Electron affinity
- chlorine: 3.61 eV
- argon: no stable anion
- potassium: 0.50 eV
- calcium: 0.025 eV